PtS2 (R-3m), (0001) surface, ending in S over Pt by r²SCAN+rVV10 => specific surface energy 0.10 J/m^2
Ho2Mo3Si4 (P2_1/c, no. 14) by DFT (r2SCAN) => B0 168 GPa
RaCoP2O7 (P-1, no. 2) by r²SCAN+U => modulus of the Co atomic spin moment with SO coupling 2.58 μB
RaMg2S3 (Immm, no. 71), (010)-oriented surface, thickness t = 13.0 Å by DFT (r2SCAN) => specific surface energy 0.49 J/m^2
CuBrCl3 (P-1) by r²SCAN+rVV10 => density of states at the Fermi energy 0.092 per eV per atom
Ag2SnCl4 (I4_1/amd, no. 141) by r²SCAN+rVV10 => hull distance 43 meV per atom, E_coh per atom 3.01 eV/atom, density 4.75 g/cc, E_form (SOC) -0.856 eV/atom
LuOF (R-3m, no. 166) by DFT (LDA) => computed band gap 5.01 eV
PbFCl-type SrClF by r²SCAN+rVV10 => B0 58 GPa [experiment: bulk modulus 61 GPa]
LiSr7Ir16O48 (Cm), pH: 7 by a Pourbaix diagram (r²SCAN, with tabulated energies of ions and oxides) => energy above the Pourbaix hull at pH = 7 and E = 1.23 V 0.15 eV/atom, dissolved plus gaseous atom fraction on an O- and H-free basis (pH = 7, E = 1.23 V) 33 %, volume ratio of oxygen-containing solid products to the parent phase at pH 7 and 1.23 V 0.5
ZrPdAu2 (Pmmn) by DFT (r2SCAN) => wavelength of the dip in reflectivity 560 nm, R_min at the reflectivity dip 44 %
CaPtInSn (C2/m, no. 12) by DFT (r2SCAN) => platinum 5d occupation number per atom 9.1, occupied Pt 5d band center relative to the Fermi level -3.57 eV, indium 5s occupation number per atom 1.2, occupied In 5s band center relative to the Fermi level -5.90 eV, indium 5p occupation number per atom 2.4, occupied In 5p band center relative to the Fermi level -2.99 eV
V2MoNi (P4/mmm, no. 123) by BEEF-vdW => computed band gap 0.00 eV
MgCoGa5 (P4/mmm) by DFT (r2SCAN) => resistivity–mean free path product along the worst axis 13.0 ×10⁻¹⁶ Ω m²
hexagonal Pd2Ge by hybrid DFT (HSE06) => computed band gap 0.00 eV
W11Al4 (P-1, no. 2), (-113)-oriented surface by DFT (r2SCAN) => work function φ 4.86 eV
AlF3 (Im-3, no. 204) by hybrid DFT (HSE06) => computed band gap 10.41 eV [experiment: AlF3 (R-3c): band gap 11.0 eV (approximate value)]